{"compound": "K5ThP3", "space_group": "C2/m", "method": "HSE06 hybrid DFT", "computed min. direct gap [eV]": 1.85}
{"compound": "Sr4InGe3", "space_group": "Pmm2", "method": "r2SCAN meta-GGA", "spin polarization P of the electric current (P < 0 for minority spin) [%]": 0.0}
{"compound": "KTeSe", "space_group": "C2/c", "method": "HSE06 hybrid DFT", "computed min. direct gap [eV]": 1.26}
{"compound": "MgTi3B8", "space_group": "P6/mmm", "method": "PET-OMAD-S (machine-learned potential)", "Debye temperature from elastic constants [K]": 1161}
{"compound": "Ba2BeCl6", "space_group": "Fm-3m", "method": "r2SCAN+rVV10", "calculated density [g/cc]": 3.94, "energy relative to competing phases [meV/atom]": 109, "E_coh [eV per atom]": 4.29}
{"compound": "HfSiC2", "space_group": "P3m1", "method": "DFT (PBEsol)", "B_0 [GPa]": 173}
{"compound": "KMn4AsS3", "space_group": "Cmcm", "method": "r2SCAN meta-GGA", "mean atomic volume [Å^3/atom]": 25.5}
{"compound": "SrZnSiO4", "space_group": "Cc", "method": "DFT (PBE)", "magnetic moment [μB/atom]": 0.00}
{"compound": "Mo2S2SeTe", "space_group": "P3m1", "system": "+2% uniaxial strain along [0001]", "method": "PBE+D2", "mean atomic volume [Å^3/atom]": 20.8}
{"compound": "BaSi2S5", "space_group": "R-3c", "method": "r2SCAN meta-GGA", "computed bandgap [eV]": 3.25}
{"compound": "CaB2C2", "space_group": "Pbcn", "method": "r2SCAN meta-GGA", "calculated density [g/cc]": 2.54, "energy relative to competing phases [meV/atom]": 55, "E_coh [eV per atom]": 6.32}
{"compound": "BiF5", "space_group": "I4/m", "method": "r2SCAN meta-GGA", "CBM effective mass [m_0]": 1.07}
{"compound": "L21 ScCu2In", "method": "PET-OMAD-S (machine-learned potential)", "v_L (polycrystal) [km s⁻¹]": 4.643, "aggregate shear-wave velocity V_S [km s⁻¹]": 2.475, "Debye temperature from elastic constants [K]": 328.5}
{"compound": "MoSeTe", "system": "sheet, two layers, parallel, Te over Mo", "method": "PBE+D3(BJ)", "bilayer binding energy [J/m^2]": 0.554}
{"compound": "Rb4CuO4", "space_group": "P-1", "method": "r2SCAN meta-GGA", "largest atom-resolved magnetic moment [μB]": 1.02, "magnetisation μ_0M [T]": 0.00, "magnetic energy difference ΔE = E_other − E_FM (lowest-energy other order) [meV per magnetic atom]": -3}
{"compound": "scheelite-type SrMoO4", "space_group": "I41/a", "method": "G₀W₀@r2SCAN", "computed direct–fundamental quasiparticle gap difference (G₀W₀, electron–hole interaction neglected) [eV]": 0.00}
{"compound": "RbCdBi", "space_group": "P63/mmc", "method": "r2SCAN meta-GGA", "calculated density [g/cc]": 5.62, "energy relative to competing phases [meV/atom]": -79, "E_coh [eV per atom]": 1.79}
{"compound": "Zr2Ta5In", "space_group": "P4/mmm", "method": "DFT (PBEsol)", "computed bandgap [eV]": 0.00}
{"compound": "MnTaWO6", "space_group": "P42nm", "method": "r2SCAN+U", "computed min. direct gap [eV]": 1.83}
{"compound": "Tm2O3", "space_group": "C2/m", "system": "gap: HSE06, wavelength: 589, thickness: 500", "method": "an independent-particle absorption spectrum (PBE, shifted to HSE06's gap)", "Abbe number (ν_d)": 50.6}
{"compound": "Ca2ZnN2", "space_group": "I4/mmm", "method": "PET-OMAD-S (machine-learned potential)", "mean atomic volume [Å^3/atom]": 15.6, "experimental value": "volume = 16.26 Å³/atom (diffraction)"}
{"compound": "AlB3N4", "space_group": "P-43m", "method": "GFN1-xTB (tight binding)", "mean atomic volume [Å^3/atom]": 7.2}
{"compound": "Nb3In", "space_group": "Pm-3n", "method": "r2SCAN meta-GGA", "mean atomic volume [Å^3/atom]": 18.7, "experimental value": "volume = 18.64 Å³/atom (diffraction)"}
{"compound": "ZnTe", "space_group": "F-43m", "system": "-3.6% biaxial strain in the (001) plane", "method": "GW (G₀W₀@PBE)", "computed minimum direct energy gap [eV]": 2.312, "experimental value": "unstrained ZnTe (sphalerite, F-43m): band gap = 2.25 eV (at Γ)"}